Calculated properties

* Im-3m W(100) on P42/mnm RuIn3(001): r2SCAN+rVV10 with HSE06 band edges (remark: this method failed a lab check: a barrier's change between two metals on one substrate) barrier height Φ_Bn 0.278 eV, barrier height Φ_Bp 0.281 eV
* amorphous Hf52Si26La22 oxide: r2SCAN+rVV10 (remark: a learned potential made the glass) phonon heat capacity C_v(100 K) in the harmonic approximation 0.141 kJ/(kg K), phonon heat capacity C_v(150 K) in the harmonic approximation 0.206 kJ/(kg K), phonon heat capacity C_v(200 K) in the harmonic approximation 0.258 kJ/(kg K), phonon heat capacity C_v(250 K) in the harmonic approximation 0.297 kJ/(kg K), phonon heat capacity C_v(300 K) in the harmonic approximation 0.326 kJ/(kg K), phonon heat capacity C_v(400 K) in the harmonic approximation 0.366 kJ/(kg K)
* ordered Mg0.8Cd0.2Se [P3m1], bismuth substituting for selenium: r2SCAN+rVV10, against HSE06's band edges donor transition level below the conduction band minimum 1.88 eV, acceptor ionisation energy (E_A − E_V) 1.58 eV, deepest defect transition level, from the nearer of the VBM and CBM 1.04 eV
* CuInSe2 [C2/m]: DFT (PBEsol) v_t (polycrystal) 1.849 km s⁻¹, Debye temperature from elastic constants 227.2 K [observed: CuInSe2 (I-42d): Debye temperature = 228 K (calorimetric, adiabatic microcalorimetry from 2 K); CuInSe2 (diamond-like, I-42d): transverse speed of sound = 2.1 km/s (literature experiment)]
* Mg2NbN3 [Ama2]: DFT (r2SCAN) ΔE_f -1.07 eV per atom
* KCuMgSe2 [P2/c]: r2SCAN+rVV10 3p orbital population per K atom (occupied states) 6.0, K 3p-band center vs. VBM (occupied states) -13.86 eV, 3d orbital population per Cu atom (occupied states) 9.8, Cu 3d-band center vs. VBM (occupied states) -1.36 eV, 4p orbital population per Se atom (occupied states) 5.2, Se 4p-band center vs. VBM (occupied states) -2.28 eV
* LiCaPO4 [P31c]: DFT (r2SCAN) mass density 2.91 g/cm³, decomposition energy (negative if stable) 4 meV/atom, energy of cohesion 5.55 eV per atom
* La3Ni2Sn7 [Cmmm]: DFT (r2SCAN) imaginary dielectric function ε_2 (interband only) at 3 eV 16, imaginary dielectric function ε_2 (interband only) at 5 eV 8.0
* RuAu3 [Pm-3m], on the lattice of RuPt3: DFT (PBEsol) softest optical mode frequency at q = 0 (negative if unstable) 121.1 cm-1, total EPC strength λ 0.311, electron mean free path (EMFP) at 300 K 5.423 nm
* Sr3Pa2MgP6 [C2/m]: r2SCAN+rVV10 effective electron mass at 3° to the [101] direction 0.57 mₑ, effective mass of electrons along the crystallographic b axis 0.68 mₑ, effective electron mass at 2° to the [10−1] direction 1.2 mₑ
* BaFe2(P2O7)2 [P-1]: r2SCAN+U energy above the convex hull 0.0 meV/atom, mass density 3.49 g/cm³
* Pd2Pt5Cu [I4/mmm]: DFT (r2SCAN) imaginary dielectric function ε_2 (interband only) at 3 eV 11, imaginary dielectric function ε_2 (interband only) at 5 eV 4.4